Q: What does r2SCAN+D3 give for orthorhombic CeRhAs [Pnma]?
A: The C33 is 221 GPa, the C44 is 32.5 GPa and the C66 is 42.0 GPa.

Task: estimate the revPBE result for orthorhombic CaZrO3 [Pnma].
Answer: C33 242 GPa, C44 78.2 GPa and C66 85.4 GPa

Q: What does GGA-PBEsol give for hexagonal CaLaRh4In2 [P-6m2]?
A: The C33 is 91.64 GPa, the C44 is 31.54 GPa, the isotropic Poisson ratio (VRH) is 0.303, the polycrystalline P-wave velocity is 3.843 km s⁻¹, the v_t (polycrystal) is 2.042 km s⁻¹ and the θ_D from the mean sound velocity is 251.7 K.

Task: estimate the rVV10 result for HfTaS2Se2 [P-3m1].
Answer: C33 48.89 GPa, C44 12.45 GPa and isotropic Poisson ratio (VRH) 0.234

Task: estimate the rVV10 result for rhombohedral thallium arsenic selenide (Tl3AsSe3) [R3m].
Answer: C33 33.4 GPa, C44 6.9 GPa and C66 6.0 GPa
When it is measured, the C33 is 37.2 GPa (acoustic velocity) and the C44 is 8.15 GPa (acoustic velocity).

Q: What does HSE give for tetragonal Pt5Li [P4/mmm]?
A: The C33 is 120.1 GPa, the C44 is 66.96 GPa, the isotropic Poisson ratio (VRH) is 0.331, the polycrystalline P-wave velocity is 3.312 km s⁻¹, the v_t (polycrystal) is 1.666 km s⁻¹ and the θ_D from the mean sound velocity is 228.2 K.

Task: estimate the BEEF-vdW result for LaPdP [I41md].
Answer: C33 172.4 GPa, C44 31.46 GPa, isotropic Poisson ratio (VRH) 0.332, polycrystalline P-wave velocity 4.595 km s⁻¹, v_t (polycrystal) 2.302 km s⁻¹ and θ_D from the mean sound velocity 275.9 K

Q: What does optB86b-vdW give for wurtzite BeO [P63mc]?
A: The C33 is 477 GPa, the C44 is 138 GPa and the C66 is 158 GPa.
As measured, it has a C33 of 494 GPa (bromellite, 298 K), a C44 of 153 GPa (bromellite) and a C66 of 167 GPa (from X-ray data).